Computed values

As measured, YIr2 (Fd-3m) has a formation enthalpy of -178.2 kJ/mol (powder, direct synthesis calorimetry at 1473 K).
Q: What does DFT (r2SCAN) give for C15 YIr2 in Fd-3m?
A: The energy of formation is -0.87 eV per atom.

Task: estimate the r2SCAN+rVV10 result for rhombohedral Ge2Te3 in R-3.
Answer: lattice thermal conductivity in its best direction at 300 K by the Boltzmann equation in r2SCAN 0.93 W/(m K)

Task: estimate the r2SCAN+rVV10 result for rhombohedral Ba2UTaS6 in R-3m.
Answer: nearest neighbours (Ta–S) 2.42 Å, nearest neighbours (U–S) 2.58 Å and nearest neighbours (Ba–S) 3.36 Å

Q: What does r2SCAN+rVV10 give for monoclinic NbTe3 in P21/m?
A: The states at Fermi level with spin-orbit coupling is 0.35 per eV per atom.

Q: What does DFT (r2SCAN) give for orthorhombic CaCoC2 in Amm2?
A: The density is 4.10 g/cm³, the energy above competing phases is 62 meV/atom and the cohesive energy is 5.62 eV/atom.

Task: estimate the HSE06+D3 result for rhombohedral HfTiSnS6 in R-3.
Answer: calculated band gap 1.09 eV

Task: estimate the B1WC result for ZrNH in F-43m.
Answer: lowest optical phonon at the zone centre (negative if imaginary) 369.0 cm⁻¹

Task: estimate the r2SCAN+rVV10 result for Cs5BiF2 in Cmcm.
Answer: mean Bader charge (Cs) 0.72 e, mean Bader charge (Bi) -1.83 e and mean Bader charge (F) -0.89 e

Task: estimate the DFT (r2SCAN) result for monoclinic Ba2Ni2Al in C2/c.
Answer: field gradient Vzz (Ba) -8.57 ×10²¹ V/m², field gradient's asymmetry (Ba) 0.79, quadrupole coupling size (Ba) 48.9 MHz, highest NQR line (Ba) 26.9 MHz, field gradient Vzz (Ni) 1.80 ×10²¹ V/m² and field gradient's asymmetry (Ni) 0.31

Q: What does DFT (r2SCAN) give for LaMg5Ge2 in Immm?
A: The quadrupole coupling size (Ge) is 24.4 MHz and the highest NQR line (Ge) is 4.05 MHz.

Q: What does r2SCAN+rVV10 give for HfW2O8 in C2/m?
A: The volume is 14.2 Å³ per atom.

Q: What does DFT (r2SCAN) give for Rh2GeAs in Pmn21?
A: The states at the Fermi level is 0.16 per eV per atom.

Q: What does DFT (r2SCAN) give for cristobalite-type boron orthophosphate?
A: The rms displacement along one axis at 0 K (B) is 0.050 Å, the rms displacement along one axis at 0 K (P) is 0.038 Å and the rms displacement along one axis at 0 K (O) is 0.053 Å.

Q: What does DFT (r2SCAN) give for orthorhombic PdSc6S4 in Cmcm?
A: The volume is 18.7 Å³ per atom.

Task: estimate the r2SCAN+U result for monoclinic CuAu2F12 in C2/c.
Answer: sizes of spin moments (with spin-orbit coupling, Cu) 0.82 μB and net spin moment (with spin-orbit coupling) 1.00 μB per formula unit

Task: estimate the DFT (r2SCAN) result for tetragonal Li2MgZrO4 in I-4m2.
Answer: density 4.05 g/cm³, energy above competing phases 15 meV/atom and cohesive energy 5.69 eV/atom

Task: estimate the r2SCAN+rVV10 result for the orthorhombic Ca2LaIr (010) surface in Cmcm.
Answer: surface energy 0.57 J/m²

When Mo2Se3Te (alloy, P63/mmc) is measured, the optical gap is 1.42 eV (1 layer, photoluminescence peak).
Q: What does DFT (LDA) give for trigonal Mo2Se3Te in P3m1?
A: The calculated band gap is 0.68 eV.

Task: estimate the DFT (r2SCAN) result for the trigonal BaMg2FeH8 (10-10) surface in P-3m1 (MgH2 termination above 2 H).
Answer: outer atoms move out from slab middle (H) 0.06 Å and outer atoms move out from slab middle (Mg) -0.29 Å

Task: estimate the hybrid DFT (HSE06) result for CuGeF6 in P-1.
Answer: energy of formation -2.30 eV per atom

Q: What does DFT (r2SCAN) give for orthorhombic YGe2 in Cmmm?
A: The interband ε2 (3 eV) is 14 and the interband ε2 (5 eV) is 9.3.

Q: What does hybrid DFT (HSE06) give for orthorhombic TiTaRuAl in Pmmm (remark: without LO-TO splitting)?
A: The top optical phonon is 386 cm⁻¹.

Task: estimate the MN12-SX result for trigonal Ga3AlAs2Sb2 in P3m1.
Answer: calculated smallest direct gap 0.180 eV

Task: estimate the hybrid DFT (HSE06) result for β-MoGe2 in I4/mmm (-0.8% uniaxial strain along [001]).
Answer: lowest optical phonon at the zone centre (negative if imaginary) 189.7 cm⁻¹

Task: estimate the DFT (r2SCAN) result for orthorhombic SrIrAl4 in Pmma (remark: metallic, and in good metals electrons carry most of the heat).
Answer: bulk over shear modulus 1.45, longitudinal sound speed 5.00 km/s, transverse sound speed 3.00 km/s, mean sound speed 3.31 km/s, Debye temperature 364 K and minimum lattice thermal conductivity 0.83 W/(m K)

Task: estimate the MACE-MPA-0 (machine-learned potential) result for orthorhombic VRuCoNi in Pmmm.
Answer: volume 12.1 Å³ per atom

Task: estimate the hybrid DFT (HSE06) result for a boron-on-nitrogen substitution (site 2 of 3) in trigonal Nb5WC3N3 in P3m1 (1 in 12).
Answer: density of states within about 0.4 eV of the Fermi level 0.346 states/eV per atom

Task: estimate the vdW-DF3-opt2 result for hexagonal CeNi2Al3 in P6/mmm.
Answer: volume 16.1 Å³ per atom

Task: estimate the DFT (r2SCAN) result for amorphous Fe61B24Si15 (remark: a learned potential made the glass).
Answer: harmonic heat capacity (100 K) 0.232 J/(g K), harmonic heat capacity (150 K) 0.347 J/(g K), harmonic heat capacity (200 K) 0.422 J/(g K), harmonic heat capacity (250 K) 0.472 J/(g K), harmonic heat capacity (300 K) 0.505 J/(g K) and harmonic heat capacity (400 K) 0.545 J/(g K)

Task: estimate the r2SCAN+rVV10 with HSE06 band edges result for a mercury interstitial in cubic Hg3ZnS4 in P-43m (remark: further charges may be stable).
Answer: transition level above valence band (+2/+1) 1.03 eV, transition level below conduction band (+2/+1) 0.01 eV, transition level above valence band (+1/0) 1.04 eV and transition level below conduction band (+1/0) 0.00 eV

Task: estimate the DFT (r2SCAN) result for ScPt6Sn in P4/mmm.
Answer: states at Fermi level with spin-orbit coupling 0.48 per eV per atom

Task: estimate the r2SCAN+U result for monoclinic Ni3ZrO5 in Pc.
Answer: volume 10.5 Å³ per atom